Compound, Symmetry, Method, Remark, Result, observed
amorphous 80SnO2·14.7ZrO2·5.3In2O3, -, r2SCAN+rVV10, a learned potential made the glass, density 6.419 g/cm3; tensile modulus 130.189 GPa; cation coordination number (mean) 5.985; average bond distance 2.090 angstrom; energy of formation ΔE_f -2.009 eV/atom, -
AlHfBO5, P212121, r2SCAN, -, density 6.90 g/cm3; energy relative to competing phases 98 meV per atom; atomisation energy per atom 6.97 eV/atom, -
TlInSe2, R3m, r2SCAN, -, density 7.27 g/cm3; energy relative to competing phases 27 meV per atom; atomisation energy per atom 3.03 eV/atom, "TlInSe2 (tetragonal, I4/mcm): density 7.18 g/cm³ (single crystal, 293 K)"
a-Ge48Sb9Se31S12, -, r2SCAN+rVV10, a learned potential made the glass, density 4.721 g/cm3; tensile modulus 35.198 GPa; mean coordination 3.090; average bond distance 2.484 angstrom; energy of formation ΔE_f -0.086 eV/atom, -
Ca2Au6Sb, P-3m1, r2SCAN, -, density 11.71 g/cm3; energy relative to competing phases 43 meV per atom; atomisation energy per atom 3.59 eV/atom; total density of states (TDOS) at E_F 0.32 per eV per atom, -
SiS3, P21/c, r2SCAN+rVV10, -, density 2.16 g/cm3; energy relative to competing phases 63 meV per atom; atomisation energy per atom 4.01 eV/atom, -
Pr6P5, C2/m, r2SCAN, -, density 5.29 g/cm3; energy relative to competing phases -14 meV per atom; total density of states (TDOS) at E_F 0.42 per eV per atom, -
MoBO3, R-3c, r2SCAN, -, density 5.13 g/cm3; energy relative to competing phases 56 meV per atom; atomisation energy per atom 6.23 eV/atom, -
KAuICl, Cm, PBEsol, -, density 3.719 g/cm3; average nearest-neighbour interatomic distance 2.556 angstrom; mean nearest-neighbour (NN) separation for chlorine 2.280 angstrom; mean nearest-neighbour (NN) separation for iodine 2.513 angstrom, -
Pt2CuAl, P4/mmm, r2SCAN, -, density 14.51 g/cm3; energy relative to competing phases 12 meV per atom; atomisation energy per atom 5.46 eV/atom; total density of states (TDOS) at E_F 0.18 per eV per atom, -
ZnGa2SiS6, C2, r2SCAN+rVV10, -, density 3.35 g/cm3; energy relative to competing phases 13 meV per atom; atomisation energy per atom 3.94 eV/atom, -
Bi2WTe5, P1, r2SCAN+rVV10, -, density 8.04 g/cm3; energy relative to competing phases 38 meV per atom; atomisation energy per atom 3.42 eV/atom; total density of states (TDOS) at E_F 0.08 per eV per atom, -
CuV2O6, P-1, r2SCAN+U, -, density 3.93 g/cm3; energy relative to competing phases -6 meV per atom, -
NaSr5Mn6O18, Cmc21, r2SCAN, -, density 5.20 g/cm3; energy relative to competing phases 44 meV per atom; atomisation energy per atom 5.14 eV/atom; total density of states (TDOS) at E_F 0.50 per eV per atom, -
NiSiTeO6, P312, r2SCAN+U, -, density 5.69 g/cm3; energy relative to competing phases 73 meV per atom, -
Y2ZnSi, P4/mmm, PBEsol, -, density 5.341 g/cm3; average nearest-neighbour interatomic distance 3.016 angstrom; lattice parameter a 4.842 angstrom; c-axis lattice parameter 3.597 angstrom; avg. NN distance at the Y site (14 neighbors) 3.216 angstrom, -
Li8AgBi3, P63/mcm, r2SCAN+rVV10, -, density 5.20 g/cm3; energy relative to competing phases 25 meV per atom; atomisation energy per atom 2.51 eV/atom, -
CaMg6Ga, Amm2, r2SCAN, elastically unstable, density 2.27 g/cm3, -
PtInSi2, P-1, r2SCAN, -, density 8.06 g/cm3; atomisation energy per atom 4.68 eV/atom; total density of states (TDOS) at E_F 0.211 per eV per atom, -
amorphous Hf52Y48 oxide, -, r2SCAN+rVV10, a learned potential made the glass, density 7.499 g/cm3; tensile modulus 132.699 GPa; cation coordination number (mean) 6.445; average bond distance 2.207 angstrom; energy of formation ΔE_f -3.806 eV/atom, -
PtCo2Rh3Al6, Cmmm, PBEsol, -, density 8.511 g/cm3; average nearest-neighbour interatomic distance 2.496 angstrom; lattice parameter a 4.124 angstrom; b-axis length 12.35 angstrom; c-axis lattice parameter 6.002 angstrom; average distance from Co to its 8 nearest neighbors 2.489 angstrom, -
antiperovskite Cr3PtN, -, r2SCAN, not the ground state; doubtful, density 10.98 g/cm3; average nearest-neighbour interatomic distance 2.061 angstrom; lattice parameter a 3.807 angstrom; avg. NN distance at the Cr site (2 neighbors) 1.904 angstrom, a = 3.879 Å (experimental column of Table 9.1)
a-Si0.79Ca0.21O1.049N0.494, -, r2SCAN+rVV10, a learned potential made the glass, density 2.76 g/cm3, -
Li3CaCuTe3, R3m, r2SCAN+rVV10, -, density 4.43 g/cm3; energy relative to competing phases 40 meV per atom; atomisation energy per atom 3.46 eV/atom, -
La2Co2P2N, C2/m, r2SCAN, -, density 6.62 g/cm3, -
Co5TeO8, R-3m, r2SCAN+U+rVV10, -, density 5.86 g/cm3, -
TiV2Al, F-43m, PBEsol, -, density 5.14 g/cm3; energy relative to competing phases 86 meV per atom; total density of states (TDOS) at E_F 1.14 per eV per atom, -
tetragonal KNbO3, -, r2SCAN, -, density 4.60 g/cm3, "KNbO3 (orthorhombic, Amm2): density 4.617 g/cm³"
OsSi, F-43m, r2SCAN+rVV10, -, density 9.58 g/cm3; energy relative to competing phases 1109 meV per atom; atomisation energy per atom 5.97 eV/atom; total density of states (TDOS) at E_F 0.24 per eV per atom, OsSi (P213): density 13.704 g/cm³ (X-ray)
LaSm2Co, Pnma, r2SCAN, -, density 7.38 g/cm3; total density of states (TDOS) at E_F 0.73 per eV per atom, -
Sc2As, P4/nmm, r2SCAN, -, density 4.59 g/cm3; atomisation energy per atom 4.75 eV/atom; total density of states (TDOS) at E_F 0.589 per eV per atom, -
a-Ge26Te36Se38, -, r2SCAN+rVV10, a learned potential made the glass, density 4.77 g/cm3, -